Calculated properties

optPBE-vdW predicts that MgScRh (I4mm) has an elastic stiffness coefficient c44 of 51.34 GPa, a Drude plasma energy ħω_p averaged over directions of 2.059 eV, an intraband plasma energy for polarisation parallel to the basal plane of 1.849 eV, an orientationally averaged ρλ figure of merit of 40.85 10⁻¹⁶ Ω m², an ab-plane ρ × λ of 47.13 10⁻¹⁶ Ω m² and a Poisson's ratio from the Hill-averaged bulk and shear moduli of 0.291.
DFT (PBEsol) predicts that TaNiCo4 (F-43m) has an elastic stiffness coefficient c44 of 102.1 GPa, a largest local magnetic moment (spin contribution) of 0.987 μB, a Poisson's ratio from the Hill-averaged bulk and shear moduli of 0.317, a polycrystalline P-wave velocity of 5.717 km s⁻¹, a polycrystalline transverse sound velocity of 2.958 km s⁻¹ and a θD^el of 437.6 K.
SevenNet-0 (machine-learned potential) predicts that Ni2Ga2Ge (P-3m1) has an elastic stiffness coefficient c44 of 27.63 GPa, a Poisson's ratio from the Hill-averaged bulk and shear moduli of 0.391, a polycrystalline P-wave velocity of 4.653 km s⁻¹, a polycrystalline transverse sound velocity of 1.968 km s⁻¹ and a θD^el of 273.5 K.
MACE-MPA-0 (machine-learned potential) predicts that HfZrPb (P4/nmm) has an elastic stiffness coefficient c44 of 17.01 GPa and a Poisson's ratio from the Hill-averaged bulk and shear moduli of 0.382.
MACE-MPA-0 (machine-learned potential) predicts that TbY2AuZn2 (P-3m1) has an elastic stiffness coefficient c44 of 27.62 GPa, an ω_max(Γ) of the simulation cell of 136.2 cm⁻¹, a Poisson's ratio from the Hill-averaged bulk and shear moduli of 0.296, a polycrystalline P-wave velocity of 3.641 km s⁻¹, a polycrystalline transverse sound velocity of 1.961 km s⁻¹ and a θD^el of 228.6 K.
PET-OMat-S (machine-learned potential) predicts that SrRu2GeAs (I4mm) has an elastic stiffness coefficient c44 of 49.67 GPa, a Poisson's ratio from the Hill-averaged bulk and shear moduli of 0.208, a polycrystalline P-wave velocity of 4.490 km s⁻¹, a polycrystalline transverse sound velocity of 2.725 km s⁻¹ and a θD^el of 332.0 K.
MACE-MPA-0 (machine-learned potential) predicts that LaBi2O4I (P4/mmm) has an elastic stiffness coefficient c44 of 12.65 GPa, a Poisson's ratio from the Hill-averaged bulk and shear moduli of 0.325, a polycrystalline P-wave velocity of 3.604 km s⁻¹, a polycrystalline transverse sound velocity of 1.835 km s⁻¹ and a θD^el of 225.8 K.
PET-OMat-S (machine-learned potential) gives RuCo2Ni2Al5 (R3m) an elastic stiffness coefficient c44 of 58.04 GPa, a Poisson's ratio from the Hill-averaged bulk and shear moduli of 0.321, a polycrystalline P-wave velocity of 6.404 km s⁻¹, a polycrystalline transverse sound velocity of 3.287 km s⁻¹ and a θD^el of 476.0 K.
PET-OMat-S+D3(BJ) (machine-learned potential) gives AgCuAl2Se4 (I-42m) an elastic stiffness coefficient c44 of 26.18 GPa, a Poisson's ratio from the Hill-averaged bulk and shear moduli of 0.361, a polycrystalline P-wave velocity of 4.362 km s⁻¹, a polycrystalline transverse sound velocity of 2.034 km s⁻¹ and a θD^el of 240.9 K.
PET-MAD-S 1.6 (machine-learned potential) gives Ga3Al2N2As3 (I-4m2) an elastic stiffness coefficient c44 of 70.72 GPa, a Poisson's ratio from the Hill-averaged bulk and shear moduli of 0.260, an empirical-model Hv of 8.530 GPa, a polycrystalline P-wave velocity of 5.928 km s⁻¹, a polycrystalline transverse sound velocity of 3.377 km s⁻¹ and a θD^el of 432.1 K.
DFT (PBEsol) predicts that Ga7As6N (I-4m2) has an elastic stiffness coefficient c44 of 55.60 GPa, a Poisson's ratio from the Hill-averaged bulk and shear moduli of 0.254, an empirical-model Hv of 6.853 GPa, a polycrystalline P-wave velocity of 5.024 km s⁻¹, a polycrystalline transverse sound velocity of 2.884 km s⁻¹ and a θD^el of 347.4 K.
DFT (r2SCAN) predicts that GdSnAl3 (I4mm) has an elastic stiffness coefficient c44 of -20.42 GPa and a largest local magnetic moment (spin contribution) of 7.240 μB.
MACE-MPA-0 (machine-learned potential) gives VPt8 (I4/mmm) an elastic stiffness coefficient c44 of 105.0 GPa, an ω_max(Γ) of the simulation cell of 191.8 cm⁻¹, a Poisson's ratio from the Hill-averaged bulk and shear moduli of 0.362, a polycrystalline P-wave velocity of 4.394 km s⁻¹, a polycrystalline transverse sound velocity of 2.046 km s⁻¹ and a θD^el of 276.3 K.
SevenNet-l3i5 (machine-learned potential) gives LiAgCu (P3m1) an elastic stiffness coefficient c44 of 21.01 GPa, a Poisson's ratio from the Hill-averaged bulk and shear moduli of 0.358, a polycrystalline P-wave velocity of 3.910 km s⁻¹, a polycrystalline transverse sound velocity of 1.840 km s⁻¹ and a θD^el of 250.6 K.
SevenNet-l3i5 (machine-learned potential) gives SnGeSi4 (P-3m1) an elastic stiffness coefficient c44 of 30.96 GPa, a Poisson's ratio from the Hill-averaged bulk and shear moduli of 0.295, an empirical-model Hv of 5.265 GPa, a polycrystalline P-wave velocity of 5.762 km s⁻¹, a polycrystalline transverse sound velocity of 3.106 km s⁻¹ and a θD^el of 361.6 K.
SevenNet-0 (machine-learned potential) predicts that BeAl2SiN4 (I-42m) has an elastic stiffness coefficient c44 of 171.6 GPa, a Poisson's ratio from the Hill-averaged bulk and shear moduli of 0.259, a polycrystalline P-wave velocity of 10.49 km s⁻¹, a polycrystalline transverse sound velocity of 5.986 km s⁻¹ and a θD^el of 932.5 K.
DFT (PBEsol) gives chernovite-(Y) (YAsO4) an elastic stiffness coefficient c44 of 62.08 GPa, an ω_max(Γ) of the simulation cell of 863.0 cm⁻¹, a Poisson's ratio from the Hill-averaged bulk and shear moduli of 0.318, a polycrystalline P-wave velocity of 6.637 km s⁻¹, a polycrystalline transverse sound velocity of 3.430 km s⁻¹ and a θD^el of 485.0 K.
PET-MAD-S 1.6 (machine-learned potential) gives Ca2YCu3 (P4/mmm) an elastic stiffness coefficient c44 of 23.36 GPa, a Poisson's ratio from the Hill-averaged bulk and shear moduli of 0.278, a polycrystalline P-wave velocity of 4.225 km s⁻¹, a polycrystalline transverse sound velocity of 2.343 km s⁻¹ and a θD^el of 278.9 K.
PET-OMat-S (machine-learned potential) predicts that GaAl3BAs5 (R3m) has an elastic stiffness coefficient c44 of 38.15 GPa, a Poisson's ratio from the Hill-averaged bulk and shear moduli of 0.251, an empirical-model Hv of 6.383 GPa, a polycrystalline P-wave velocity of 5.573 km s⁻¹, a polycrystalline transverse sound velocity of 3.212 km s⁻¹ and a θD^el of 380.5 K.
DFT (r2SCAN) predicts that ZrAuGa (F-43m) has an elastic stiffness coefficient c44 of 69.56 GPa, a Poisson's ratio from the Hill-averaged bulk and shear moduli of 0.315, a polycrystalline P-wave velocity of 4.568 km s⁻¹, a polycrystalline transverse sound velocity of 2.373 km s⁻¹ and a θD^el of 289.0 K.
SevenNet-l3i5 (machine-learned potential) predicts that ZnBeSeTe (P3m1) has an elastic stiffness coefficient c44 of 22.25 GPa, a Poisson's ratio from the Hill-averaged bulk and shear moduli of 0.317, a polycrystalline P-wave velocity of 4.032 km s⁻¹, a polycrystalline transverse sound velocity of 2.089 km s⁻¹ and a θD^el of 243.1 K.
DFT (PBEsol) gives UGe3 (Pm-3m) an elastic stiffness coefficient c44 of 94.39 GPa, a Poisson's ratio from the Hill-averaged bulk and shear moduli of 0.246, a polycrystalline P-wave velocity of 4.644 km s⁻¹, a polycrystalline transverse sound velocity of 2.695 km s⁻¹ and a θD^el of 341.4 K.
MACE-MPA-0 (machine-learned potential) gives Ba8LaYS10 (P4) an elastic stiffness coefficient c44 of 18.87 GPa, a Poisson's ratio from the Hill-averaged bulk and shear moduli of 0.250, a polycrystalline P-wave velocity of 4.110 km s⁻¹, a polycrystalline transverse sound velocity of 2.373 km s⁻¹ and a θD^el of 248.7 K.
DFT (PBEsol) predicts that TiRu2Ge (P4/mmm) has an elastic stiffness coefficient c44 of 116.7 GPa, a Poisson's ratio from the Hill-averaged bulk and shear moduli of 0.297, a polycrystalline P-wave velocity of 6.393 km s⁻¹, a polycrystalline transverse sound velocity of 3.435 km s⁻¹ and a θD^el of 478.1 K. Experimentally, TiRu2Ge (Fm-3m) has a Debye temperature of 487 K (polycrystal, calorimetric, low-temperature heat capacity).